Computed values

At the r²SCAN level, BaZnP₂O₇ in P1̄, triclinic shows a percent a-axis strain at 1% volumetric strain of 0.14, a Δb/b (%) per 1% ΔV/V of 0.66 and a percentage change in lattice constant c for a volume change of 1% of 0.23.
At the r²SCAN level, YCo₂As₂ in P4/nmm, tetragonal shows a D(EF) of 0.46 per eV per atom.
At the r2SCAN+rVV10 level, the (001) surface of Y3Te2S2 in C2/m (7.2 Å film) shows a WF of 4.11 eV.
At the HSE level, CdWN₂ in P6₃/mmc, hexagonal (remark: without LO-TO splitting) shows a highest-frequency Γ mode without LO–TO splitting of 719 1/cm.
According to r²SCAN, TiVRhAl in F4̄3m, cubic has a 11 component of the elastic stiffness tensor in Voigt notation of 288 GPa, a 12 component of the elastic stiffness tensor in Voigt notation of 115 GPa and a 44 component of the elastic stiffness tensor in Voigt notation of 124 GPa.
According to r²SCAN, CaAgGe2O6 in C2/c has an average Ag Bader charge of 1.02 e, an average Ca Bader charge of 1.62 e, an average Ge Bader charge of 2.48 e and an average O Bader charge of -1.27 e.
At the r²SCAN level, HfTiC in Pmmn, orthorhombic shows a real relative permittivity (n² − k²) at 633 nm of 3.4 and an Im(ε) at 633 nm of 15.
According to Boltzmann equation in PET-MAD, on a structure that the potential relaxed and DFT didn't, with Ge's mass set to 65.4, ZnGeN₂ in Pna2₁, orthorhombic (temperature: 300, mass of: Ge, mass: 65.4) has a mean phonon thermal conductivity at 300 K from ML-potential Boltzmann transport with mass substitution on one element of 63.70 W/m·K, a lattice thermal conductivity along the most conductive direction at 300 K from the Boltzmann transport equation (machine-learned potential, atomic mass of one element changed) of 67.78 W/m·K, a lattice thermal conductivity along the least conductive direction at 300 K (BTE, machine-learned potential, atomic mass of one element changed) of 59.89 W/m·K, a lattice thermal conductivity anisotropy ratio κ_max/κ_min at 300 K (BTE, machine-learned potential, one element's mass changed) of 1.13, an isotopically pure κ_lat at 300 K (orientational average, phonon BTE, machine-learned force field, mass substitution on one element) of 69.11 W/m·K and an average fractional linewidth Γ/ω at T = 300 K from the ML-potential phonon BTE with a fictitious mass for one atomic species of 0.70 %.
At the HSE level, the point defect As(Si) (site 2 of 7) in Si₇C in Pm, monoclinic (on 1 of 28 sublattice sites) shows a D(E) averaged from about 0.4 eV below to about 0.4 eV above EF of 0.114 states/eV per atom.
At the r²SCAN level, LaRuPd₂Ga₄ in R3̄m, rhombohedral shows a CIE L* of 76, a CIE a* of -1, a color parameter b* of 2 and a C*ab of 2.
According to r2SCAN+rVV10, Sc₃Sb₂Se in P3̄m1, trigonal has a width of the spectral range with hyperbolic behavior of 0.00 eV, a chroma C* of 2, a L* colour parameter of 69.6, a CIE a* of 2, a b* of 0.0 and a lowest principal plasma energy of 2.59 eV.
According to HSE, CsLaSnBr₆ in P312, trigonal has a theoretical Eg (direct) of 4.10 eV, a theoretical band gap with SOC of 3.90 eV and a theoretical minimum vertical band gap in the presence of SOC of 3.90 eV.
At the r2SCAN+rVV10 level, amorphous Ta₀.₅₂Sc₀.₂₆Hf₀.₁₇Si₀.₀₅O₂.₁₃ (remark: a learned potential made the glass; this method failed its lab check; its conductivities tend to be low) shows an Allen–Feldman thermal conductivity κAF at T = 600 K of 0.936 W/m·K.
At the r²SCAN level, TiPt₃Al₂ in Pmmm, orthorhombic shows a magnetic moment of 0.00 μB per atom.
According to r2SCAN with HSE06 band edges, Al on Zn's site in defect chalcopyrite ZnGa2S4 in I-4 (in the growth that favours it most) has a formation energy at the VBM for charge state +1 of -1.89 eV and a formation energy at the VBM for charge state -1 of 4.89 eV.
According to r2SCAN+rVV10, P-6m2 WC(10-11) on Pnma GeSe(100) (remark: this method failed a lab check: work of separation) has a work of separation of 2.38 J/m².
According to r²SCAN, 4H-Ge has a dω_max/dP of 4.3 cm-1/GPa, a Grueneisen coefficient of the highest-lying vibrational mode of 1.04, a smallest Gruneisen parameter of phonon modes at 50 cm-1 and above of -1.1 and an elastic bulk modulus of 72 GPa. In the lab, Ge (Fd-3m) shows a bulk modulus of 77.2 GPa.
According to r²SCAN, Ta₁₂V in R3̄m, rhombohedral has an unscreened Drude ħω_p of 2.80 eV, a smallest eigenvalue of the unscreened plasma frequency tensor of 2.49 eV, an energy of the lowest plasmon mode of 21.48 eV, a solar absorptance αs (opaque) of 39 %, a visible light transmittance of a 10 nm film of 15 % and a bandwidth of hyperbolic dispersion of 0.00 eV.
According to r2SCAN + SOC, CaAs₂ in P2₁/m, monoclinic (remark: The undoped crystal's own electrons and holes change the coefficient by 10 μV/K or more up to 10¹⁹ per cm³ at 300 K, up to 10¹⁹ at 600 K and up to 10²⁰ at 900 K, and the second set's often at heavier doping and lower temperature too. Those values, of which some even have their sign reversed, hang on the overlap, and on giving electrons and holes the same relaxation time. r2SCAN can close a real gap) has a conductivity-to-relaxation-time ratio (undoped, most conductive direction, 600 K) of 6.7 ×10¹⁸ per Ω m s, a conductivity-to-relaxation-time ratio (undoped, most conductive direction, 900 K) of 13 ×10¹⁸ per Ω m s, an undoped electrical conductivity over relaxation time along the second principal axis at 600 K of 4.2 ×10¹⁸ per Ω m s and an undoped electrical conductivity over relaxation time along the second principal axis at 900 K of 6.9 ×10¹⁸ per Ω m s.
According to r2SCAN+U, MnP₄O₁₂ in Pbcn, orthorhombic has a magnetisation μ0M of 0.15 T.
At the r²SCAN level, GdAu₂(SO₄)₄ in C2/m, monoclinic shows an electron effective mass m* of 6.60 m_0.
According to MS0, ordered Si₀.₅Ge₀.₅O₂ in P222₁, orthorhombic (superlattice with 2/2 periodicity) has a direction-averaged hole mass mh (harmonic mean) of 3.113 m_0.
According to r²SCAN, ScRhIr₂B₂ in Cmmm, orthorhombic has a magnetic moment of 0.00 μB per atom.
According to r2SCAN+rVV10, orthorhombic Pt₃Ge₂(001)/tetragonal molybdenum dioxide (100) has a work of separation of 0.70 J/m², a d_min (film–substrate) of 1.85 angstrom and a work function difference (Pt₃Ge₂ minus MoO₂) of -1.38 eV.
At the r2SCAN with HSE06 band edges level, the point defect La(Ba) in BaWTeO₅F₂ in P2₁/c, monoclinic (remark: further charges may be stable) shows a (0/+) CTL above the VBM of 3.26 eV and a (0/+) CTL below the CBM of 1.28 eV.
According to r2SCAN+rVV10, NbSeS in P3̄m1, trigonal has a normalized volume derivative of the magnetic moment, (V/M)(dM/dV) of 1.47 and a bulk modulus −V(∂P/∂V) of 34.7 GPa.
At the r2SCAN+U level, NaSrFeF6 in P212121 shows an energy above the convex hull of 1 meV per atom and a mass density of 3.60 g/cc.
At the r2SCAN+rVV10 shifted to the HSE06 gap level, AuSnSbTe₃ in P2₁/m, monoclinic shows a theoretical blueshift of the absorption onset from the bandgap of 0.30 eV, a photon energy hν at the 10 per micron onset of direct absorption of 1.20 eV, an α at 589 nm (direct transitions only) of 78 per μm and a limiting efficiency of a 0.5-micrometre-thick solar cell based on the direct absorption spectrum of 15.1 %.
According to PBE0, tetragonal RbH₂PO₄ has an atomic volume of 13.3 Å3/atom. When RbH2PO4 (Fdd2) is measured, the volume is 13.04 Å³/atom (diffraction).
According to r²SCAN, Na₃AmF₆ in P2₁/c, monoclinic has an Am-site μ_spin magnitude (incl. SOC) of 5.18 μ_B and a net spin moment μS from a spin-orbit calculation of 5.83 μB per formula unit.
According to r²SCAN, ordered RhCd₀.₅Hg₁.₅ in Cmmm, orthorhombic (-3% uniaxial strain parallel to [010]) has a D(E) averaged from about 0.2 eV below to about 0.2 eV above EF of 0.360 states/eV per atom, an elastic strain energy of 4.052 meV per atom and a uniaxial stress (+ tensile, − compressive) of -2.229 GPa.
At the DFT-LDA level, VPt₃ in Pm3̄m, cubic shows an atomic volume of 14.3 Å3/atom. When it is measured, the volume is 14.59 Å³/atom (diffraction).